Simulation summary

r2SCAN+U predicts that TaMnO3F [Pmn21, no. 31] has a largest atomic magnetic moment of 4.21 Bohr magnetons, a magnetization of 0.00 T and a magnetic energy difference ΔE = E_other − EFM (lowest-energy other order) of -14 meV per magnetic atom.

r²SCAN gives L21 InMnAu2 (remark: the magnetic order is undecided) a largest atomic magnetic moment of 4.26 Bohr magnetons, a magnetization of 0.70 T, an abs((N_↑ − N_↓)/(N_↑ + N_↓)) at EF of 31 % and a magnetic energy difference ΔE = E_other − EFM (lowest-energy other order) of 3 meV per magnetic atom.

r2SCAN+U predicts that MnF3 [Pm-3m] has a largest atomic magnetic moment of 3.47 Bohr magnetons, a magnetization of 0.83 T, an abs((N_↑ − N_↓)/(N_↑ + N_↓)) at EF of 100 % and a magnetic energy difference ΔE = E_other − EFM (lowest-energy other order) of 137 meV per magnetic atom. Measurements on MnF3 (monoclinic, C2/c) find an ordered moment of 4 μB (for Mn, neutron diffraction).

r2SCAN+U gives NiSr2SbO6 [I4/m, no. 87] a largest atomic magnetic moment of 1.15 Bohr magnetons, a magnetization of 0.10 T and a magnetic energy difference ΔE = E_other − EFM (lowest-energy other order) of 10.2 meV per magnetic atom.

r²SCAN gives KGdZr4S6 [P-3m1] a largest atomic magnetic moment of 7.02 Bohr magnetons, a magnetization of 0.00 T, an abs((N_↑ − N_↓)/(N_↑ + N_↓)) at EF of 0.0 % and a magnetic energy difference ΔE = E_other − EFM (lowest-energy other order) of -8 meV per magnetic atom.

PBE gives Mn [P6/mmm, no. 191] a largest atomic magnetic moment of 1.30 Bohr magnetons, a magnetization of 0.00 T, an abs((N_↑ − N_↓)/(N_↑ + N_↓)) at EF of 0.0 % and a magnetic energy difference ΔE = E_other − EFM (lowest-energy other order) of -1 meV per magnetic atom. In experiments on Mn (γ), the ordered moment is 2.3 μB (for Mn, antiferromagnetic state).

r²SCAN predicts that LaMnO3 [Pnma] has a largest atomic magnetic moment of 3.40 Bohr magnetons, a magnetization of 0.78 T, an abs((N_↑ − N_↓)/(N_↑ + N_↓)) at EF of 100 % and a magnetic energy difference ΔE = E_other − EFM (lowest-energy other order) of 25 meV per magnetic atom. In the lab, it shows an ordered moment of 3.9 μB (perovskite, for Mn).

r²SCAN gives SnMnNa3P3 [P-4m2, no. 115] a largest atomic magnetic moment of 3.72 Bohr magnetons, a magnetization of 0.00 T and a magnetic energy difference ΔE = E_other − EFM (lowest-energy other order) of -552 meV per magnetic atom.

r²SCAN predicts that RhCa4Li3N4 [Pm, no. 6] has a largest atomic magnetic moment of 0.45 Bohr magnetons, a magnetization of 0.00 T and a magnetic energy difference ΔE = E_other − EFM (lowest-energy other order) of -28 meV per magnetic atom.

r2SCAN+rVV10 gives FeMnRbS3 [C2/m, no. 12] a largest atomic magnetic moment of 3.59 Bohr magnetons, a magnetization of 0.00 T and a magnetic energy difference ΔE = E_other − EFM (lowest-energy other order) of -513.3 meV per magnetic atom.

r2SCAN+U gives FeMnCs2Cl6 [C2/m, no. 12] a largest atomic magnetic moment of 4.47 Bohr magnetons, a magnetization of 0.21 T and a magnetic energy difference ΔE = E_other − EFM (lowest-energy other order) of -21 meV per magnetic atom.

HSE06 predicts that CrSrO2 [P4/mmm, no. 123] has a largest atomic magnetic moment of 2.85 Bohr magnetons, a magnetization of 0.00 T and a magnetic energy difference ΔE = E_other − EFM (lowest-energy other order) of -252 meV per magnetic atom.

PBE gives Co2Si [Fm-3m, no. 225] a largest atomic magnetic moment of 0.27 Bohr magnetons, a magnetization of 0.17 T, an abs((N_↑ − N_↓)/(N_↑ + N_↓)) at EF of 50 % and a magnetic energy difference ΔE = E_other − EFM (lowest-energy other order) of 2 meV per magnetic atom.

PBE predicts that FeCrB2O6 [R-3, no. 148] has a largest atomic magnetic moment of 3.77 Bohr magnetons, a magnetization of 0.26 T and a magnetic energy difference ΔE = E_other − EFM (lowest-energy other order) of -278 meV per magnetic atom.

r²SCAN gives MnLa3O3NTe [P4/nmm, no. 129] a largest atomic magnetic moment of 2.61 Bohr magnetons, a magnetization of 0.00 T, an abs((N_↑ − N_↓)/(N_↑ + N_↓)) at EF of 0.0 % and a magnetic energy difference ΔE = E_other − EFM (lowest-energy other order) of -111 meV per magnetic atom.

PBE gives BaNi2P2O8 [R-3, no. 148] a largest atomic magnetic moment of 1.58 Bohr magnetons, a magnetization of 0.00 T and a magnetic energy difference ΔE = E_other − EFM (lowest-energy other order) of -18 meV per magnetic atom. Measurements on BaNi2P2O8 (R-3) find an ordered moment of 2 μB (for Ni, 4.2 K, neutron diffraction).